Simulation summary

Stillinger-Weber (force field) gives Cd2SSe [P-4m2, tetragonal] (under uniaxial strain of +2% in the [001] direction) a volume per atom of 26.5 Å³ per atom. LDA gives Al5InN5P [P3m1, trigonal] an average DOS within approximately ±0.4 eV of the Fermi level of 0.104 states/eV per atom. In the lab, GeMnO3 (R-3) shows an ordered moment of 4.6 μB (for Mn, 4.2 K, time-of-flight neutron powder diffraction). PBE+U gives ilmenite-type GeMnO3 [R-3, rhombohedral] a largest atomic magnetic moment of 4.17 μB, a magnetisation μ_0M of 0.00 T and a ferromagnetic stabilization energy relative to the lowest competing magnetic order of -39 meV per magnetic atom. HSE06 gives ClGaTe [Pnnm, orthorhombic] a theoretical minimum direct band gap of 2.99 eV. PBEsol gives B2 OsTi [Pm-3m, cubic] an average DOS within approximately ±0.4 eV of the Fermi level of 0.218 states/eV per atom, a Voigt–Reuss–Hill shear modulus of 143.0 GPa, a VRH Young's modulus of 364.9 GPa, a single-crystal elastic constant C11 of 499.8 GPa, a single-crystal elastic constant C12 of 156.9 GPa and a single-crystal elastic constant C44 of 126.7 GPa. r²SCAN gives AgHoO4Si [Pnma, orthorhombic] an E_f of -2.78 eV/atom. Experiment gives AsSU (P4/nmm) a density of 9.326 g/cm³ (PbFCl type, X-ray diffraction). r²SCAN gives AsSU [P4/nmm, tetragonal] a ρ_calc of 8.90 g/cc and a DOS(E_F) of 0.54 per eV per atom. HSE06 gives Tl3SbS3 [R3m] a theoretical minimum direct band gap of 1.11 eV.